First-principles data

Within HSE06 hybrid DFT, rhombohedral Y₂S₃O₁₂ (space group R3̄c, rhombohedral) is found to have a theoretical band gap of 7.8 eV.
Li2SrPbAs2 (space group P-3m1) was studied in TASK, where its theoretical band gap equals 1.1 eV.
Within PBEsol0, monoclinic ordered RbAl₀.₅In₀.₅BiH (space group Pm, monoclinic) is found to have a theoretical band gap of 1.2 eV.
cubic CSe₂ (space group Pa3̄, cubic) was studied in HSE06+D3, where its theoretical band gap equals 3.5 eV.
double perovskite Ba2ScTaO6 (space group Fm-3m) was studied in HSE06 hybrid DFT, where its theoretical band gap equals 4.7 eV. Experiment gives it a band gap of 4.66 eV (powder, diffuse reflectance).
C2H8N4O6Zn (space group P-1) was studied in r2SCAN+rVV10, where its theoretical band gap equals 4.4 eV.
Within HSEsol, a (112̄0)-oriented trigonal Ga₂Rh₃Mn surface (space group P3̄m1, trigonal) (6.3 Å thick layer) is found to have a theoretical band gap of 0.0 eV.
a (112̄0)-oriented rhombohedral VLiSe₂ surface (space group R3m, rhombohedral) (13.4 Å thick layer) was studied in HSE06 hybrid DFT, where its theoretical band gap equals 1.0 eV.
tetragonal CuNiCo (space group P4mm, tetragonal) was studied in r2SCAN meta-GGA, where its theoretical band gap equals 0.0 eV.
Within r2SCAN+SOC, the (100) surface of La4RuIr (space group Cmmm) (14.1 Å film) is found to have a theoretical band gap of 0.0 eV.
monoclinic FeSe₂O₆ (space group P2₁/c, monoclinic) was studied in r2SCAN+U, where its theoretical band gap equals 0.2 eV.
TaW3Si8 (space group Pmmm) was studied in HSE12s, where its theoretical band gap equals 0.0 eV.